DFT results

Sr₃MgIr₈ (No. 160) by r²SCAN → nearest neighbours (Ir–Ir) 2.62 Å, nearest neighbours (Mg–Ir) 3.03 Å, nearest neighbours (Sr–Ir) 3.05 Å
InAs (indium arsenide) by B3LYP → TO phonon at Γ 201 cm⁻¹ [lab value: zone-centre TO phonon 6.57 THz (cubic)]
LuNi2Al3 (P6/mmm) by r²SCAN → reflectance (450 nm) 41 %, reflectance (550 nm) 47 %, reflectance (633 nm) 46 %, reflectance (650 nm) 48 %
CsPuBr₅ (No. 2) by r2SCAN+rVV10 → hole mass (at 3° from b) 0.90 m_e, hole mass (at 10° from the normal to the bc plane) 6.2 m_e, hole mass (at 2° from the normal to the ab plane) 14 m_e
Cs3AuF7 (P4/mbm) by r²SCAN → cohesive energy 3.27 eV/atom, density 5.26 g/cm³, formation energy with spin-orbit coupling -2.231 eV/atom
Al₃O₄F (No. 9) by r²SCAN → rms displacement along one axis at 0 K (Al) 0.042 Å, rms displacement along one axis at 0 K (O) 0.048 Å, rms displacement along one axis at 0 K (F) 0.054 Å
Bi₂O₂(SeO₄) (No. 68), substitutional Cl on the O site, lattice site 8h, frac. coords 0.25 0 0.01, host decomposition products as atomic reservoirs by r2SCAN with HSE06 band edges → formation energy with Fermi level at valence band top (charge +1) 0.64 eV, formation energy with Fermi level at valence band top (charge 0) 3.48 eV, formation energy with Fermi level at valence band top (charge -1) 5.31 eV
Rb₂NaAlH₆ (No. 225) by r²SCAN → energy above hull 0.0 meV/atom, cohesive energy 2.35 eV/atom, density 2.66 g/cm³
Ba4GaTaO8 (Cmmm), Rb substituting for Ba (site 1 of 2), 8.33% Rb by HSE06 → theoretical widest gap near the Fermi level 3.460 eV, theoretical gap between filled and empty levels 1.491 eV, net spin moment of the cell 1 μB, largest spin moment on one atom 0.773 μB
TaNb₂W (No. 123) by r²SCAN → reflectance (450 nm) 53 %, reflectance (550 nm) 54 %, reflectance (633 nm) 55 %, reflectance (650 nm) 55 %
Rb₂PtC₂ (11-20)/SiC₂N₄ (111) stack by r2SCAN+rVV10 with HSE06 band edges → valence offset (film less substrate) 2.32 eV, conduction offset (film less substrate) -1.76 eV
Na2CaZrSi2O7F2 (P21/c), La on Ca's site by r2SCAN with HSE06 band edges (remark: further charges may be stable) → unpaired electrons (charge +1) 0.00, unpaired electrons (charge 0) 1
La₃C₃Cl₂ (No. 14) by r²SCAN (remark: metallic, and in good metals electrons carry most of the heat) → bulk over shear modulus 2.21, longitudinal sound speed 4.12 km/s, transverse sound speed 2.19 km/s, mean sound speed 2.45 km/s, Debye temperature 263 K, minimum lattice thermal conductivity 0.62 W/(m K)
Fe2NiP (I-4) by r²SCAN → net magnetic moment 1.2 μB per atom
NiPt₂Be₃ (No. 164), neutral Ni monovacancy by r²SCAN → change of the net moment by a vacancy -3.75 μB
CaAgIn (No. 62) by r²SCAN → interband ε2 (3 eV) 6.7, interband ε2 (5 eV) 3.7
Y6RhO12 (R-3), at 300 K by r²SCAN → lattice thermal conductivity (a) 3.8 W/(m K), lattice thermal conductivity (b) 3.8 W/(m K), lattice thermal conductivity (c) 5.0 W/(m K)
hafnon (hafnium silicate), vacancy-N pair (V_O–N_O) by HSE06 → transition level above valence band (-1/-3) 6.73 eV, transition level below conduction band (-1/-3) 0.51 eV
Gd2W3O12 (Pbcn) by r²SCAN → mean electron effective mass 2.50 electron masses
AgCoPO₄ (No. 2) by r2SCAN+U → hole mass (at 14° from the normal to the ab plane) 2.5 m_e, hole mass (at 3° from a) 3.8 m_e, hole mass (at 20° from b) 15 m_e
carbon dioxide-III (No. 64), at p = 2 GPa by LDA → hole mass (harmonic mean over directions) 2.562 m_e
neptunite (KNa₂LiFe₂Ti₂Si₈O₂₄) by r2SCAN+U → volume 12 Å³ per atom [lab value: volume 11.68 Å³/atom (diffraction)]
Ba₃SiO₅ (112) deposited on CaPtO₃ (110) by r2SCAN+rVV10 → shortest distance across 2.28 Å, interface dipole -2.77 eV
Ag₂Mn₂NpS₆ (No. 12) by r²SCAN → formation energy -0.9 eV per atom